Simulation summary

crystal, space group, case, method, remark, result, observed
delafossite InCuO2, "R-3m, rhombohedral", "[11-20], [1-100] shear strain component = +1.2%", PET-MAD-S 1.6 (machine-learned potential), -, lowest optical-branch frequency at the BZ center (negative for an imaginary mode) 123.5 cm⁻¹, -
Y4GaS2 (yttrium gallium sulfide), "Cmcm, orthorhombic", -, r²SCAN, -, "resistivity × MFP, worst axis 58.6 ×10⁻¹⁶ Ω m²; transport spin polarization 10 %", -
Rb5(HF2)F4·2H2O, "Pccn, orthorhombic", -, r²SCAN, -, average vibrational frequency of the rubidium atoms 82 cm⁻¹; average vibrational frequency of the oxygen atoms 348 cm⁻¹; average vibrational frequency of the hydrogen atoms 1620 cm⁻¹; average vibrational frequency of the fluorine atoms 196 cm⁻¹, -
9M-IrBaO3, -, -, r²SCAN, -, ΔH_f -1.82 eV per atom, -
KTaO3/CaTiO3 (substrate: SrTiO3(001)), -, -, a dielectric-dependent hybrid with spin–orbit coupling, -, VBO (first layer relative to the second layer) -0.247 eV; theoretical band gap E_g of the first layer 3.854 eV; theoretical band gap E_g of the second layer 3.834 eV, -
Rb3CrNp2S6 (rubidium chromium neptunium sulfide), "C2/m, monoclinic", -, r2SCAN+rVV10, -, magnitude of the spin contribution to the chromium magnetic moment in the presence of SOC 3.10 μ_B; magnitude of the spin contribution to the neptunium magnetic moment in the presence of SOC 3.43 μ_B, -
BeZrTe (beryllium zirconium telluride), "Cmmm, orthorhombic", -, r2SCAN+rVV10, -, "resistivity × MFP, worst axis 207 ×10⁻¹⁶ Ω m²", -
ZnMnCr4S8, F-43m, -, r²SCAN, -, maximum on-site magnetic moment 4.07 μ_B; magnetisation μ_0M 0.32 T; magnetic energy difference ΔE = E_other − E_FM (lowest-energy other order) -3 meV per magnetic atom, -
fluorite CdF2, "Fm-3m, cubic", -, r²SCAN, -, second-order elastic constant C11 191 GPa; second-order elastic constant C12 74.1 GPa; second-order elastic constant C44 23.9 GPa, "C11 = 182.7 GPa, C12 = 67 GPa (cubic), C44 = 21.8 GPa"
RuAuF6, R-3m, -, rev-vdW-DF2, -, net magnetization 0.38 μB/atom, -
TaHS, P-3m1, -, r2SCAN+rVV10, -, principal EFG component V_zz at the Ta site -7.84 ×10²¹ V/m²; asymmetry parameter of the electric field gradient at Ta 0.00; size of the Ta NMR quadrupolar coupling C_Q 601 MHz; highest-frequency Ta NQR line 129 MHz; principal EFG component V_zz at the H site -0.86 ×10²¹ V/m²; asymmetry parameter of the electric field gradient at H 0.00, -
Hf-Al-Sn compound Hf12Al3Sn, "P4/mmm, tetragonal", -, r²SCAN, -, "ħω_p (intraband, unscreened) 2.96 eV; lowest principal unscreened plasma frequency 2.64 eV; lowest-energy plasmon 16.87 eV; plasmonic quality factor −ε_1/ε_2 at 633 nm 0.01; solar-weighted absorptance of an optically thick sample 39 %; light transmittance τ_v of a 10 nm layer 19 %", -
RaAmC2O6F, "R-3m, rhombohedral", -, r²SCAN, -, ΔE_hull 0.0 meV atom⁻¹; atomization energy per atom 5.89 eV per atom; density 6.99 g/cm³; formation energy per atom including spin-orbit coupling -2.548 eV per atom, -
Zn3InAlO6, R3m, -, Boltzmann equation in r2SCAN, -, "off-diagonal share of the lattice thermal conductivity at 300 K from r2SCAN Boltzmann transport 0.89 %; highest-to-lowest directional ratio of lattice thermal conductivity κ_l at 300 K obtained by solving the BTE with r2SCAN force constants 2.04; lowest directional κ_L at 300 K (r2SCAN, phonon BTE) 15.00 W/m-K; average frequency-normalised phonon linewidth at 300 K (Boltzmann transport, r2SCAN) 1.02 %; BTE-calculated mean phonon thermal conductivity κ_ph at 300 K using the r²SCAN functional 25.38 W/m-K", -
Sn3Zn3Cu6Se4S8, "Cm, monoclinic", interstitial H atom, "r2SCAN, against HSE06's band edges", -, "depth of the donor charge transition level from the CBM 0.09 eV; deepest defect energy level (above the VBM or below the CBM, whichever is closer) 0.09 eV; acceptor level above the VBM 0.83 eV; defect formation energy of interstitial hydrogen in the +1 charge state for E_F at the top of the valence band 0.99 eV", -
Li-Nb-Rh-Ga compound LiNbRhGa, "F-43m, cubic", -, PBEsol, -, ΔH_f -0.53 eV per atom, -
AgNiRuF6 (silver nickel ruthenium fluoride), "P-31c, trigonal", -, r2SCAN+U shifted to the HSE06 gap, -, long-wavelength limit of the optical refractive index n_∞ 1.64; ε_inf 2.69; refractive index at 589 nm 1.67; birefringence Δn at long wavelengths 0.041; birefringence at 589 nm 0.042; direct absorption onset at α = 1 μm⁻¹ 2.76 eV, -
Cu2MgV2O8 (copper magnesium vanadium oxide), "P21/c, monoclinic", -, r2SCAN shifted to the HSE06 gap, -, long-wavelength limit of the optical refractive index n_∞ 2.08; ε_inf 4.32; refractive index at 589 nm 2.15; birefringence Δn at long wavelengths 0.072; birefringence at 589 nm 0.082; ν_d 19, -
MgZrZn2, P4/mmm, -, r2SCAN+SOC, -, atomic volume 17.7 Å³/atom, -
CaCdC2O6, "R-3, rhombohedral", -, r²SCAN, -, shear modulus of elasticity 34 GPa; elastic modulus (E) 92 GPa, -
AlRuVO5 (aluminum ruthenium vanadium oxide), "P21/c, monoclinic", -, r2SCAN+U, -, density 5.59 g/cm³; energy relative to competing phases 47 meV atom⁻¹; density of states at the Fermi level 0.09 per eV per atom, -
Y4Ga2O (yttrium gallium oxide), "I4/mmm, tetragonal", -, r²SCAN, -, width of the spectral range with hyperbolic behavior 0.00 eV; metric chroma (C*) 5; L* 74; red–green coordinate a* 2; CIE 1976 colour parameter b* 5; lowest plasma energy ħω_p over all polarisations 1.46 eV, -
Mg-Cu-Al compound MgCu4Al8, "I4/mmm, tetragonal", -, r²SCAN, -, ΔH_f -0.15 eV per atom, -
Ca-Au-In compound Ca4AuIn, "C2/c, monoclinic", -, r²SCAN, -, electron occupation of the 5d subshell per gold atom 9.8; occupied Au 5d band center relative to the Fermi level -4.87 eV; electron occupation of the 5s subshell per indium atom 1.7; occupied In 5s band center relative to the Fermi level -5.26 eV; electron occupation of the 5p subshell per indium atom 3.7; occupied In 5p band center relative to the Fermi level -1.14 eV, -
Ti-Al compound Ti5Al2, "C2/m, monoclinic", at p = 12 GPa, r²SCAN, -, atomic volume 15.2 Å³/atom, -
AgAuGa2Se4 (silver gold gallium selenide), "I-4, tetragonal", -, HSE06, -, conduction-band effective mass 0.08 m_0, -
NiAs-type SnIr, -, at p = 3 GPa, MACE-MPA-0 (machine-learned potential), -, atomic volume 19.6 Å³/atom, SnIr (P63/mmc) at ambient pressure: volume = 19.05 Å³/atom (diffraction)
TiTaTe4, C2/m, -, r2SCAN+rVV10, -, second-order elastic constant C11 39.7 GPa; second-order elastic constant C12 19.4 GPa; second-order elastic constant C13 16.6 GPa; second-order elastic constant C22 98.0 GPa; second-order elastic constant C23 15.7 GPa; second-order elastic constant C33 85.3 GPa, -
TaV5C3, C2/m, -, r²SCAN, -, "resistivity × MFP, worst axis 13.8 ×10⁻¹⁶ Ω m²", -
amorphous In0.6Ga0.4O1.5 on GaN, -, -, dielectric-dependent PBE0, a learned potential made the glass, theoretical insulator band gap 3.169 eV, -
Ti-V-Ga compound TiV2Ga, "P42/mmc, tetragonal", -, r²SCAN, -, net magnetization 0.00 μB/atom, -
SrCa5O6 (strontium calcium oxide), "C2/m, monoclinic", (131) face, r²SCAN, -, E_surf 0.74 J m-2, -